DFT results

| Compound | Symmetry | System | Theory | Result |
|---|---|---|---|---|
| ordered K0.5Li0.5Se | I-42d | - | r²SCAN+rVV10 | principal EFG component Vzz at the K site -0.18 ×10²¹ V/m²; K quadrupolar asymmetry parameter ηQ 0.00; K quadrupolar coupling constant CQ (absolute value) 0.263 MHz; position of the highest-frequency peak in the potassium NQR spectrum 0.132 MHz; principal EFG component Vzz at the Li site -0.09 ×10²¹ V/m²; Li quadrupolar asymmetry parameter ηQ 0.00 |
| Rb6AlAs3 | P2_1/m | - | r²SCAN+rVV10 shifted to the HSE06 gap | calculated optical absorption onset relative to Eg 0.48 eV; E_onset (direct absorption, α = 10/μm) 2.07 eV; absorption coefficient at 589 nm from direct transitions 12 per μm; ideal PCE at 0.5 μm absorber thickness (direct transitions only) 19.9 % |
| ZrCoBi | F-43m | - | r²SCAN+rVV10 | compression modulus 135 GPa |
| V3Ru5 | Pbam | - | r²SCAN | reflectivity (450 nm) 68 %; reflectivity (550 nm) 67 %; reflectivity (633 nm) 65 %; reflectivity (650 nm) 65 % |
| Y3CuAl4 | Pmmn | - | r²SCAN | number of 4d electrons per yttrium atom in filled states 2.1; EF-referenced center of mass of the occupied Y 4d partial DOS -1.82 eV; number of 3d electrons per copper atom in filled states 9.7; EF-referenced center of mass of the occupied Cu 3d partial DOS -3.62 eV; number of 3p electrons per aluminum atom in filled states 2.4; EF-referenced center of mass of the occupied Al 3p partial DOS -2.48 eV |
| CrNi6Ag | P4/mmm | - | r²SCAN | worst-axis ρ0λ 20.4 ×10⁻¹⁶ Ω m²; current spin polarisation P -20 % |
| CrSnO4 | Cmmm | (110) slab, O-terminated, with Cr beneath and, on the other side, O-terminated, with Sn beneath | r²SCAN | surface energy averaged over both terminations 1.27 J m-2; mean direction-averaged surface stress (tensile positive) 1.5 N/m |
| Sr2PtZn3Ge4 | P-4m2 | - | r²SCAN | DOS at the Fermi level 0.30 per eV per atom |
| PbZnS2 | Pmn2_1 | at 2 GPa | r²SCAN+rVV10 | lowest q = 0 optical phonon frequency ν_opt (minus sign if imaginary) 15.59 cm^-1 |
| V4WMn5 | P4/mmm | - | r²SCAN | V spin moment magnitude (with SOC) 1.91 μ_B; W spin moment magnitude (with SOC) 0.58 μ_B; total spin magnetization with SOC 2.43 μB per formula unit |
| Gd3Si6N11 | P4bm | - | PBEsol ΔSCF, scaled to measurement | estimated E_abs (Ce³⁺, lowest 4f→5d) 2.34 eV |
| ordered PbZr0.75Ti0.25O3 | Pm | - | r²SCAN | maximum squared thickness-shear coupling factor 52.2 %; maximum clamped-film piezoelectric constant e31,f 6.47 C m⁻²; maximum energy harvesting figure of merit 57.4 GPa |